Computed values

r²SCAN gives LaYS2 [P4/mmm, #123] a volume-normalised absorption cross-section of a small spherical particle in water over 400–700 nm of 56 μm²/μm³ and a volume-normalised absorption cross-section of a small spherical particle in water over 700–1350 nm of 6.1 μm²/μm³. r²SCAN gives HfTa2Nb [Immm, #71] an unscreened Drude plasma energy of 6.23 eV, a lowest principal unscreened plasma frequency of 5.60 eV, a lowest plasmon energy of 19.95 eV, a quasi-static Q_LSPR (−ε1/ε2) at 633 nm of 0.89, a solar absorptance αs (opaque) of 32 % and a luminous transmittance T_lum for a 10 nm thin film of 40 %. r2SCAN+SOC predicts that electron carriers in CdBr2 (cadmium bromide) [P63mc, #186] has a Seebeck coefficient α for a doping density of 1e+18/cm³ at 600 K of -426 μV/K, a Seebeck coefficient α for a doping density of 1e+19/cm³ at 600 K of -234 μV/K and a Seebeck coefficient α for a doping density of 1e+20/cm³ at 600 K of -85 μV/K. r²SCAN predicts that YSc2ZrSb2 [I4mm, #107] has an interband contribution to ε2 at 3 eV of 14 and an interband contribution to ε2 at 5 eV of 11. GGA-PBEsol predicts that BeCu2Cl4 [I-42m, #121] (remark: without LO-TO splitting) has a highest phonon wavenumber at q = 0 (without LO–TO splitting) of 538 cm^-1. r²SCAN predicts that NdCu4Al8 [I4/mmm] has an unscreened Drude plasma energy of 4.46 eV, a lowest principal unscreened plasma frequency of 4.38 eV, a lowest plasmon energy of 16.01 eV, a quasi-static Q_LSPR (−ε1/ε2) at 633 nm of 0.09, a solar absorptance αs (opaque) of 34 % and a luminous transmittance T_lum for a 10 nm thin film of 13 %. HISS predicts that the (100) surface of MnFeGe [Pnma] (12.8 Å film) has a magnetic moment of 2.06 μ_B/atom. HSE06 predicts that AgAlS2 (silver aluminum sulfide) [P3m1, #156] (shear strain of +1.5% between the [1-100] and [0001] directions) has a mean nearest-neighbor separation of 2.409 angstrom, a distance from sulfur to the closest atom in its first coordination shell of 2.372 angstrom and a distance from sulfur to the furthest atom in its first coordination sphere of 2.716 angstrom. GGA-PBEsol gives Y2Ni3MnGe4 [P-4m2, #115] (ε_biax = -2.4% in the (001) plane) a magnetic moment of 0.21 μ_B/atom. OFR2 predicts that MoAgPt [I4mm, #107] has a ΔHf of 0.02 eV/atom. r²SCAN predicts that ScZrN2 [R-3m, #166] has a Sc-3d N(EF) per eV per Sc atom of 0.28, a Zr-4d N(EF) per eV per Zr atom of 0.49 and a N-2p N(EF) per eV per N atom of 0.089. PET-OMAD-S (machine-learned potential) gives Ca2Co2BSi [Immm] (-3% biaxial strain in the (100) plane, other dimensions held) (remark: without LO-TO splitting) a highest phonon wavenumber at q = 0 (without LO–TO splitting) of 900 cm^-1. r²SCAN predicts that Nb4MnRu3 [P4/mmm, #123] has a ρλ along the worst axis of 25.2 ×10⁻¹⁶ Ω m². rVV10 predicts that 1T-platinum diselenide (+1.5% [11-20] uniaxial strain, lateral dimensions fixed) has a min. optical phonon freq. at Γ (imag. as negative) of 146.6 cm^-1. r²SCAN gives BaRuIrB2 [I-4m2, #119] a zz component of the Ba electric-field-gradient tensor in its principal axis system of -24.8 ×10²¹ V/m², an EFG asymmetry parameter η at the Ba site of 0.00, a magnitude of e²qQ/h at the Ba site of 141 MHz, a highest zero-field quadrupole resonance frequency of the Ba nuclei of 70.7 MHz, a zz component of the Ru electric-field-gradient tensor in its principal axis system of 14.2 ×10²¹ V/m² and an EFG asymmetry parameter η at the Ru site of 0.00. HSE06+D3 predicts that Cu2ZnGeSe2S2 [Pmn21, #31] has a cell volume per atom of 19.6 Å^3/atom. r2SCAN+rVV10 predicts that Pm-3m NbRh3(111) on R-3 MgPSe3(0001) (remark: this method failed a lab check: work of separation) has an ideal work of separation of 1.82 J/m². revTPSS gives MoAlGe [Fdd2, #43] a calculated energy band gap of 0.00 eV. r²SCAN predicts that GdCu2In [Fm-3m, #225] has a cell volume per atom of 18.3 Å^3/atom. In the lab, GdCu2In (Fm-3m) shows a volume of 18.31 Å³/atom (diffraction). PET-OMat-S (machine-learned potential) gives Au8Cd3 [C2/m, #12] (in the Au8Ag3 lattice) a compression modulus of 138 GPa. HSE06 gives Ta2Si3C4Ge [I-4m2, #119] (ε_biax = -3% in the (110) plane) (remark: doubtful) a strain energy of 19.76 meV per atom. GGA-PBEsol predicts that RbScSSe [R3m, #160] has an εs of 14.9. HSE06+SOC gives electron carriers in CaTiF6 (calcium hexafluorotitanate) [Fm-3m, #225] (remark: The electrons are so heavy that they may hop rather than move in bands, which the calculation assumes) a Seebeck coefficient α for a doping density of 1e+18/cm³ at 900 K of -887 μV/K, a Seebeck coefficient α for a doping density of 1e+19/cm³ at 900 K of -688 μV/K, a Seebeck coefficient α for a doping density of 1e+20/cm³ at 900 K of -490 μV/K and a Seebeck coefficient α for a doping density of 1e+21/cm³ at 900 K of -290 μV/K. HSE06+SOC predicts that electron carriers in BaTa2O3(AsO4)2 [R-3m, #166] has a (S²σ/τ)_max at room temperature of 5.5 ×10¹⁰ W/(m K² s), a (S²σ/τ)_max at T = 600 K of 17 ×10¹⁰ W/(m K² s) and a (S²σ/τ)_max at T = 900 K of 34 ×10¹⁰ W/(m K² s).